DFT results

- orthorhombic aluminium tantalate (Cmmm): SG4 ε∞ (isotropic average) 4.677, mean long-wavelength refractive index 2.163
- orthorhombic Ca4NSbTe (Cmcm): PBEsol (remark: doubtful) ε∞ (isotropic average) 8.631, mean long-wavelength refractive index 2.938
- monoclinic Sr2CdPAs (P21/m): PBEsol (remark: doubtful) ε∞ (isotropic average) 10.44, mean long-wavelength refractive index 3.232
- monoclinic Ca2In4S5O3 (Cm): r2SCAN ε∞ (isotropic average) 5.297, mean long-wavelength refractive index 2.302
- ZnGeN2 (R-3m): PBEsol (remark: doubtful) ε∞ (isotropic average) 8.655, mean long-wavelength refractive index 2.942; vs experiment: ZnGeN2 (alloy, P63mc): refractive index 2.35 (film, at 632.8 nm, rutile prism coupling)
- trigonal SrInGeH (P3m1): PBEsol (remark: doubtful) ε∞ (isotropic average) 17.02, mean long-wavelength refractive index 4.125
- monoclinic Ba2Cu2Cd2Te5 (C2/m): PBEsol (remark: doubtful) ε∞ (isotropic average) 10.38, mean long-wavelength refractive index 3.222
- Cu2ZnSiS4 (Pmn21), +0.75% uniaxial strain along [001]: r2SCAN+D3(BJ)-ATM ε∞ (isotropic average) 6.699, mean long-wavelength refractive index 2.588
- tetragonal CsCaH2F (P4/mmm): LDA ε∞ (isotropic average) 3.209, mean long-wavelength refractive index 1.791, birefringence (ne − no) -0.016
- trigonal MgLaCuP2 (P3m1), biaxially strained by -1.6% in the (11-20) plane: PBEsol (remark: doubtful) ε∞ (isotropic average) 14.60, mean long-wavelength refractive index 3.821
- orthorhombic Bi2S2Se (Immm): r2SCAN+D4 (remark: doubtful) ε∞ (isotropic average) 14.46, mean long-wavelength refractive index 3.803
- LaTe2 (C2/m), +1.5% uniaxial strain along [100], other dimensions held: PBEsol (remark: doubtful) ε∞ (isotropic average) 13.89, mean long-wavelength refractive index 3.727
- Hf3PbO8 (Immm), -3% biaxial strain in the (001) plane: r2SCAN ε∞ (isotropic average) 4.629, mean long-wavelength refractive index 2.151
- tetragonal Cs2CaCl4 (I4/mmm): HLE16 ε∞ (isotropic average) 2.146, mean long-wavelength refractive index 1.465, birefringence (ne − no) 0.007
- monoclinic potassium germyl (P21/m): r2SCAN+D3(BJ)-ATM ε∞ (isotropic average) 3.628, mean long-wavelength refractive index 1.905
- tetragonal RbKPo (I-4m2): r2SCAN+D3(BJ)-ATM ε∞ (isotropic average) 3.548, mean long-wavelength refractive index 1.884
- cubic KBaAs (F-43m): PBEsol (remark: doubtful) ε∞ (isotropic average) 6.324, mean long-wavelength refractive index 2.515
- rhombohedral Ba3Y4O9 (R3): r2SCAN+D3(BJ) ε∞ (isotropic average) 3.902, mean long-wavelength refractive index 1.976, birefringence (ne − no) 0.022
- tetragonal BeZn4S5 (I-4m2), biaxially strained by +2.4% in the (001) plane: r2SCAN+D3(BJ) ε∞ (isotropic average) 5.335, mean long-wavelength refractive index 2.310, birefringence (ne − no) -0.026
- cubic CsYbCl3: BLYP+D3(BJ) (remark: doubtful) ε∞ (isotropic average) 3.237, mean long-wavelength refractive index 1.799
- rhombohedral BaSrBiBr (R-3m): PBEsol ε∞ (isotropic average) 6.275, mean long-wavelength refractive index 2.505, birefringence (ne − no) -0.160
- cubic Sr6ZrO8 (Fm-3m): SOGGA ε∞ (isotropic average) 3.715, mean long-wavelength refractive index 1.927, birefringence (ne − no) 0.000
- BaPBiO6 (P312), on the lattice of BaVBiO6: PBEsol (remark: doubtful) ε∞ (isotropic average) 5.152, mean long-wavelength refractive index 2.270
- orthorhombic zinc metagermanate (Amm2): LDA ε∞ (isotropic average) 3.380, mean long-wavelength refractive index 1.838
- tetragonal Cs2PoI6 (I4/m), under biaxial strain of +4.5% in the (001) plane, other dimensions fixed: r2SCAN+D3(BJ)-ATM ε∞ (isotropic average) 3.965, mean long-wavelength refractive index 1.991, birefringence (ne − no) 0.007
- monoclinic thallium hexafluoroantimonate (C2/m): PBEsol ε∞ (isotropic average) 2.266, mean long-wavelength refractive index 1.505
- tetragonal ordered K0.5Na1.5S (P-4m2): HLE16 ε∞ (isotropic average) 2.626, mean long-wavelength refractive index 1.621, birefringence (ne − no) 0.003
- orthorhombic Na3InP2 (Ibam), biaxially strained by -2% in the (001) plane: r2SCAN ε∞ (isotropic average) 6.653, mean long-wavelength refractive index 2.579
- tetragonal Al4PAsSb2 (I-42m): PBEsol (remark: doubtful) ε∞ (isotropic average) 10.73, mean long-wavelength refractive index 3.276
- monoclinic Cs5HF4 (C2/m): r2SCAN ε∞ (isotropic average) 2.395, mean long-wavelength refractive index 1.548
- orthorhombic Ba4SbCl5 (Immm), constrained to the Ba4AsCl5 lattice: N12 (remark: doubtful) ε∞ (isotropic average) 4.170, mean long-wavelength refractive index 2.042
- orthorhombic Cs2K2H3Br (Pmmm): r2SCAN+D4 ε∞ (isotropic average) 2.624, mean long-wavelength refractive index 1.620